With SevenNet-l3i5 (machine-learned potential), we obtain for Y2ZrIn2 (Immm) (remark: doubtful: it relaxed to a cell whose proportions differ from the given one's by over 8%) a softest optical mode frequency at q = 0 (negative if unstable) of 41.85 1/cm.

Calculations on Y4InZn (P4/mmm) with HSE06 yield an elastic stiffness coefficient c33 of 75.13 GPa, an elastic stiffness coefficient c44 of 46.20 GPa, a ν (Hill average) of 0.237, a polycrystalline longitudinal sound velocity of 4.265 km/s, a speed of sound (shear waves, polycrystal) of 2.503 km/s and a Debye temperature from elastic constants of 271.9 K.

Calculations on a neutral N vacancy in TiVN (P4/nmm) with r2SCAN yield a total magnetic moment difference (cell with one vacancy minus perfect cell) of 0.00 μ_B.

With r2SCAN, we obtain for HfTaN2 (P63/mmc) (spin-restricted) a volume per atom of 11.1 Å³ per atom.

Calculations on Zr6AuTe2 (P-62m) with r2SCAN yield a Fermi-level DOS projected onto Zr 4d orbitals (per eV per Zr atom) of 0.61, a Fermi-level DOS projected onto Au 5d orbitals (per eV per Au atom) of 0.18, a Fermi-level DOS projected onto Te 5s orbitals (per eV per Te atom) of 0.011 and a Fermi-level DOS projected onto Te 5p orbitals (per eV per Te atom) of 0.050.

With r2SCAN, we obtain for LuPdAl (P-62m) an ε′(633 nm) of -2.3 and an optical dielectric constant (imaginary part, 633 nm) of 13.

With r2SCAN+rVV10, we obtain for (C4H10N2)(C6H6O2) (P-1) an elastic modulus c45 of -3.5 GPa, an elastic modulus c46 of -3.9 GPa and an elastic modulus c56 of 6.7 GPa.

Calculations on Pr2RuZn4 (P4/nmm) with r2SCAN yield a volume per atom of 19.5 Å³ per atom.

With r2SCAN, we obtain for CoPt3 (R-3m) a D_calc of 18.53 g/cc, an E_compound − E_competing phases of 54 meV per atom, a crystal binding energy relative to isolated atoms of 5.52 eV per atom and a Fermi-level density of states of 0.92 per eV per atom.

With r2SCAN+rVV10 with HSE06 band edges, we obtain for a missing selenium atom in HgGa4As4Se (R3m) a trap level Et − Ev (0/-1) of 0.74 eV, a trap depth Ec − Et (0/-1) of 0.25 eV, a trap level Et − Ev (-1/-2) of 0.87 eV and a trap depth Ec − Et (-1/-2) of 0.12 eV.

With r2SCAN, we obtain for a neutral missing platinum atom (next to 4 Pt and 8 V) in V3Pt4Ni (Pmmm) (relative to the pure elements, supercell of 32 atoms) a formation energy of 2.97 eV.

With r2SCAN, we obtain for LaNiPdSn2 (P4/nmm) an imaginary part of the interband dielectric function at 3 eV of 9.5 and an imaginary part of the interband dielectric function at 5 eV of 7.4.

Calculations on MgGaAl (Pnma) with r2SCAN yield an average Bader volume of Mg of 6.9 Å³, an average Bader volume of Ga of 34.3 Å³ and an average Bader volume of Al of 13.6 Å³.

Calculations on MgMnRh2 (P4/mmm) with r2SCAN yield a net magnetization of 0.00 μB per atom.

With r2SCAN, we obtain for Ag5Au (Cmmm) an average net Bader charge per Ag atom of 0.07 e and an average net Bader charge per Au atom of -0.37 e.

With r2SCAN+rVV10, we obtain for Na4ZnAs2 (R-3m) a volume per atom of 26.3 Å³ per atom.

Calculations on Ti2Pt2Ag2InAl (P-4m2) with MACE-MPA-0 (machine-learned potential) yield an enthalpy of formation of -0.49 eV per atom.

Experiment gives LaMnNi4 (alloy, P6/mmm) an ordered moment of 3.25 μB (for Mn, 30 K, neutron powder diffraction). With r2SCAN, we obtain for LaMnNi4 (P-6m2) a La local moment of -0.09 μ_B and a Mn local moment of 3.57 μ_B.

With r2SCAN+rVV10, we obtain for Sr2ZnSbAs (Cmc21) an elastic modulus c11 of 110 GPa, an elastic modulus c12 of 28.8 GPa, an elastic modulus c13 of 17.7 GPa, an elastic modulus c22 of 71.6 GPa, an elastic modulus c23 of 18.4 GPa and an elastic modulus c33 of 63.0 GPa.

Calculations on InSnVCl6 (P312) with r2SCAN+U+rVV10 yield a Js of 0.089 T.

With r2SCAN+U+rVV10, we obtain for CsCaCo2Cl8 (P-1) an average net Bader charge per Cs atom of 0.89 e, an average net Bader charge per Ca atom of 1.61 e, an average net Bader charge per Co atom of 1.30 e and an average net Bader charge per Cl atom of -0.64 e.

Calculations on a native oxygen interstitial in NaPr(SeO4)2 (P-1) with r2SCAN with HSE06 band edges yield a no-phonon line energy for electron trapping by the defect in charge state 0 of 3.23 eV and a lattice relaxation energy for electron capture by the 0 charge state of 3.15 eV.

With r2SCAN+rVV10, we obtain for the PdGa(110) [P213]/germanium dioxide (10-11) [P3121] interface a minimum distance across the interface d_min of 1.87 Å.

With r2SCAN+rVV10, we obtain for Mo0.5W0.5S2 on MoSe2 an areal binding energy of 17.54 meV/Å^2, an interlayer distance d of 3.499 Å and a potential step due to the interface dipole of -0.018 eV.